Crystal	Symmetry	System	Method	Remark	Result	experiment
titanium chromium nitride (Ti₅CrN₆)	C2/m	(010) face, film 8.9 angstroms in thickness	DFT-r2SCAN	not the ground state	E_surf 2.88 J/m^2	-
barium gallium fluoride (BaGaF₅)	P2₁	-	DFT-r2SCAN	-	bulk modulus B 52 GPa	-
TiAu₂Zn₃ intermetallic	C2/m	-	DFT-r2SCAN	-	worst-axis resistivity scaling figure of merit ρ_0 × λ 57.8 ×10⁻¹⁶ Ω m²	-
melt-quenched amorphous AsTeS (atomic ratio As:Te:S = 22:49:29)	-	-	r²SCAN+rVV10	a learned potential made the glass; this method failed its lab check; its conductivities tend to be low	harmonic (Allen-Feldman) thermal conductivity at 100 K 0.129 W/m·K; harmonic (Allen-Feldman) thermal conductivity at 150 K 0.135 W/m·K; harmonic (Allen-Feldman) thermal conductivity at 200 K 0.138 W/m·K; harmonic (Allen-Feldman) thermal conductivity at 250 K 0.139 W/m·K; harmonic (Allen-Feldman) thermal conductivity at 400 K 0.141 W/m·K; harmonic (Allen-Feldman) thermal conductivity at 500 K 0.141 W/m·K	-
Y₃Mg₃Cu₂Ag intermetallic	P6̄2m	-	DFT-r2SCAN	-	V_zz(Y) 2.37 ×10²¹ V/m²; asymmetry parameter of the electric field gradient at Y 0.42; V_zz(Mg) -0.18 ×10²¹ V/m²; asymmetry parameter of the electric field gradient at Mg 0.44; magnitude of the Mg quadrupole coupling constant 0.884 MHz; highest Mg NQR frequency 0.256 MHz	-
palladium copper silicide (Pd₈CuSi₂)	Immm	-	DFT-r2SCAN	-	average volume per atom 14.3 Å^3/atom	-
InAl₂P₂As	Imm2	-	r²SCAN+SOC	-	computed electronic band gap 1.66 eV	-
InGeBr₃	Cmcm	-	r²SCAN+rVV10	-	energy separation between the two highest valence bands 0.10 eV	-
Li₄GdSbO₆	C2	-	DFT-r2SCAN	-	CBM effective mass 0.52 m_0	-
InSn intermetallic	P2₁/m	-	DFT-r2SCAN	-	Re(ε) at 633 nm -36; imaginary dielectric function ε_2(633 nm) 22	-
rubidium barium niobium sulfide (RbBaNbS₄)	P2₁/m	-	r²SCAN+SOC	-	r2SCAN+SOC band gap 2.57 eV	-
TlSb₄F₁₃	I4̄	-	DFT-r2SCAN	-	convex hull distance ΔE_hull 0.0 meV/atom; cohesive energy 3.76 eV/atom; D_calc 5.20 g cm⁻³; formation energy per atom including spin-orbit coupling -2.427 eV/atom	-
C₁₀H₁₂IN₅O₃	P2₁	-	r²SCAN+SOC	-	SOC-induced valence-band spin splitting 4 meV; magnitude of the conduction-band spin splitting 1 meV	-
BiScO3	R3m	-	DFT-r2SCAN	-	max. polar LO freq. 671 cm-1	-
CuAg2Zn	Imm2	-	DFT-r2SCAN	-	Cu 3d orbital occupancy per atom 9.8; copper 3d band centre (filled states only, Fermi level at zero) -2.78 eV; Ag 4d orbital occupancy per atom 9.9; silver 4d band centre (filled states only, Fermi level at zero) -5.18 eV; Zn 3d orbital occupancy per atom 10; zinc 3d band centre (filled states only, Fermi level at zero) -7.75 eV	-
cobalt(II) bromide	P3̄m1	structure optimized with r2SCAN+rVV10+U	r²SCAN with its own U and V	-	computed electronic band gap 3.73 eV	CoBr2 (P-3m1): band gap 3.0 eV (film, 1 layer, scanning tunnelling spectroscopy)
hafnium niobium nitride (Hf₃NbN₄)	Pmm2	-	DFT-HSE06	-	density of states within about 0.2 eV of the Fermi energy 0.455 states/eV per atom	-
CaRhO6Br	P312	-	LAK	-	average volume per atom 12.5 Å^3/atom	-
Mg3HgTe4	P-43m	Te on Hg's site	DFT-HSE06	further charges may be stable	ε(+2/+1) − E_v 0.43 eV; E_c − ε(+2/+1) 1.56 eV; ε(+1/0) − E_v 0.66 eV; E_c − ε(+1/0) 1.32 eV; ε(0/-2) − E_v 1.76 eV; E_c − ε(0/-2) 0.23 eV	-
Ba₂Co(SeO₃)₂Cl₂	Pnnm	-	r²SCAN+U	-	G 24.9 GPa; modulus of elasticity 64.8 GPa; lateral contraction ratio ν 0.30; D_calc 4.71 g cm⁻³; B 53.2 GPa; universal anisotropy 0.77	-
Ba2ZnF6	I4/mmm	-	DFT-r2SCAN	-	m_e* (∥ ab) 0.57 m_0; electron effective mass along the c axis 0.69 m_0	-
barium silver titanium fluoride (BaAg₂TiF₈)	P2/m	-	PET-MAD-S 1.6 (machine-learned potential)	-	E_f -2.98 eV/atom	-
AgAl3As2Te2	P-4m2	+1.6% biaxial strain in the (100) plane	DFT-HSE06	-	computed smallest direct gap 1.522 eV	-
NbWHfC3	P3m1	-	DFT-PBEsol	without LO-TO splitting	ω_max(Γ) 749 cm-1	-